Compound; Symmetry; System; experimental value; Method; Remark; Result
AuCdTi4; Pmmn; 2 + 2 superlattice; -; HSE; -; calculated band-gap energy 0.0 eV
Gd3AsSe2; Immm; -; -; r²SCAN; -; average volume per atom 25 Å^3/atom
copper zinc silicon sulfide; Pmn21; point defect N_S, site 2a at 0 0.68 0.34; -; r²SCAN with HSE06 band edges; further charges may be stable; "charge-state transition level (-/0) referenced to the VBM 0.70 eV; charge-state transition level (-/0) under the CBM 1.97 eV"
Y3Ni2Au; P4/mmm; -; -; HSE; -; "single-crystal elastic constant C33 152.0 GPa; single-crystal elastic constant C44 28.27 GPa; Poisson's ratio (Hill) 0.334; longitudinal acoustic velocity (polycrystalline average) 4.092 km/s; polycrystalline shear wave velocity 2.045 km/s; Debye temperature from elastic constants 249.2 K"
C13H7ClN2O2; P-1; -; -; r²SCAN+rVV10; -; "E_above_hull 290 meV/atom; cohesive energy per atom 5.46 eV/atom; density ρ 1.65 g/cm^3"
molybdenum phosphide; P63/mmc; -; MoP (P-6m2): highest zone-centre phonon 409 cm⁻¹ (single crystal, Raman at room temperature); PET-OMat-S (machine-learned potential); without LO-TO splitting; top zone-centre optical mode 440 cm-1
Ca2P2Se6; P21/c; -; -; phonons at Γ and the response to a field (r²SCAN); -; "total (electronic + ionic) dielectric constant passed to AMSET 11.3; effective polar-optical-phonon (POP) energy 23 meV"
CoCd2PbF8; P2/m; -; -; HSE; -; size of the largest magnetic moment inside any cobalt atomic sphere 2.72 μB
MnFeSbO6; P42nm; -; -; r²SCAN+U; -; "single-crystal elastic constant C11 281 GPa; single-crystal elastic constant C12 189 GPa; single-crystal elastic constant C13 148 GPa; single-crystal elastic constant C33 455 GPa; single-crystal elastic constant C44 122 GPa; single-crystal elastic constant C66 212 GPa"
Cu2RhHf3(101); P4/mmm; 9.2 Å film; -; r²SCAN; -; "average nearest-neighbor distance 2.674 Å; film thickness measured between the outermost atomic centers 8.075 Å; shortest interatomic distance 2.568 Å"
vanadium(V) oxyfluoride(001); P21/c; F-terminated, with O beneath; -; r²SCAN+rVV10; -; surface energy 0.3 J m⁻²
KNaSeO4; I-4; -; -; r²SCAN; -; formation enthalpy -1.5 eV/atom
zinc sulphide; P3m1; point defect Zn_i, in the growth that favours it most; -; r²SCAN with HSE06 band edges; further charges may be stable; formation energy with the Fermi level at midgap 2.11 eV
Ge2Ta2O7; Cmc21; -; -; r²SCAN; has imaginary modes; "optical permittivity ε_opt 5.30; refractive index (RI) 2.30; birefringence Δn 0.059; sub-bandgap reflectance 0.156; electronic dipole polarizability 20.4 Å³ per formula unit; highest LO frequency of the IR-active modes 908 cm-1"
KZn3C4O12; R32; -; -; r²SCAN; -; "plasma energy 1.21 eV; rms Fermi velocity ⟨v_F²⟩^(1/2) 1.44 ×10⁵ m/s; electrical resistivity times electron MFP 50.1 ×10⁻¹⁶ Ω m²; smallest principal plasma frequency 0.76 eV; highest plasma frequency ωp in any direction 1.39 eV; product of resistivity and electron mean free path along the most favourable axis 39.7 ×10⁻¹⁶ Ω m²"
AgNi4La2Si3; P-4m2; -; -; r²SCAN; -; "EFG Vzz (La) -5.91 ×10²¹ V/m²; La quadrupolar asymmetry parameter ηQ 0.55; La quadrupolar coupling magnitude 29.5 MHz; maximum lanthanum nuclear quadrupole resonance (NQR) frequency 6.11 MHz; EFG Vzz (Ag) 9.49 ×10²¹ V/m²; Ag quadrupolar asymmetry parameter ηQ 0.00"
Cd2HgTe2Se; Cmc21; point defect V_Hg; -; HSE; -; "charge-state transition level (0/2+) under the CBM 0.84 eV; charge-state transition level (2-/0) referenced to the VBM 0.54 eV; charge-state transition level (2-/0) under the CBM 0.47 eV"
Rh3CoY4; P4/mmm; -; -; r²SCAN; -; DOS at the Fermi level 0.36 per eV per atom
HfZrZn2Cu2Al2; P-4m2; -; -; r²SCAN+SOC; -; density of electronic states g(E) within roughly 0.2 eV on either side of the Fermi level 0.282 states/eV per atom
SmNaSe2; R-3m; point defect Sm_i; -; r²SCAN+rVV10 with HSE06 band edges; further charges may be stable; "number of unpaired electrons outside 4f shells in charge state +3 0.00; number of unpaired electrons outside 4f shells in charge state +2 1; number of unpaired electrons outside 4f shells in charge state +1 0.00"
Cu3CsS2; P-3m1; -; -; r²SCAN+rVV10; -; "max. phonon frequency 441 cm-1; highest zone-center longitudinal optical phonon frequency 441 cm-1; mean vibrational frequency 168 cm-1; Debye temperature from the first moment of the phonon density of states 323 K; maximum phonon gap 100 cm-1; zero-point vibrational energy 31.3 meV/atom"
cubic CdS (110) with a C15 PrMg2 (110) overlayer; -; -; -; r²SCAN+rVV10 with HSE06 band edges; "this method failed a lab check: a barrier's change between two metals on one substrate; 4f levels left out"; "Schottky barrier to the conduction band -0.156 eV; Schottky barrier to the valence band 2.27 eV"
Y2CaS4; Pnma; point defect V_Y, site 4c at 0.39 0.25 0.92; -; HSE; -; "charge-state transition level (3-/-) referenced to the VBM 1.17 eV; charge-state transition level (3-/-) under the CBM 1.29 eV"
Y (0001)–GaPO4 (01−12) interface; -; -; -; r²SCAN+rVV10; -; interface distance d_int 0.86 Å